DFT results

## Y2CrSbO7 (space group Imma, #74)
r²SCAN+U shifted to the HSE06 gap results
refractive index at 589 nm (along a): 2.04
refractive index at 589 nm (along b): 2.00
refractive index at 589 nm (along c): 2.01

## Ba2GeF8 (space group C2/m)
r2SCAN meta-GGA results
electrons per atom (filled shells, F 2p): 5.7
band centre from the valence band top (filled shells, F 2p): -1.56 eV

## In2Te (indium telluride) (space group P-3m1, #164)
PBEsol + spin-orbit coupling results
electron phonon coupling lambda: 0.61
three lowest branches share of lambda: 52 %
superconducting temperature: 1.1 K
superconducting temperature anisotropic: 1.1 K
superconducting temperature by McMillan's formula: 1.3 K
superconducting temperature by Allen and Dynes formula: 1.3 K

## Ta-Mo-W compound TaMoW2 (space group Fm-3m, #225)
DFT (PBEsol) results
remark: without LO-TO splitting
highest zone-center phonon frequency: 226 cm-1

## Ba2PdNiSb2 (barium palladium nickel antimonide) (space group P-6m2, #187), -1.2% biaxial strain in the (0001) plane
DFT (PBEsol) results
volume: 27.7 Å³/atom

## Sr2ScRuO6 (strontium scandium ruthenium oxide) (space group R-3, #148)
mTASK results
remark: not the ground state
largest spin moment on one atom: 2.184 μB
experiment: Sr2ScRuO6 (P21/c): ordered moment = 1.97 μB (for Ru, 3 K, neutron powder diffraction)

## Sc5ZrIr4 (space group P4/mmm)
r2SCAN meta-GGA results
plasma frequency: 3.36 eV
rms Fermi velocity: 3.78 ×10⁵ m/s
resistivity times mean free path: 19.0 ×10⁻¹⁶ Ω m²
lowest plasma frequency: 2.28 eV
highest plasma frequency: 3.78 eV
resistivity times mean free path along best axis: 15.4 ×10⁻¹⁶ Ω m²

## (NH4)2In2B2P4O16(OH)2 (space group P-1, #2)
r2SCAN meta-GGA results
shear modulus: 32.8 GPa
Young's modulus: 83.9 GPa
Poisson ratio: 0.28
density: 3.11 g/cm³
hydrostatic bulk modulus: 59.9 GPa
universal anisotropy index: 0.90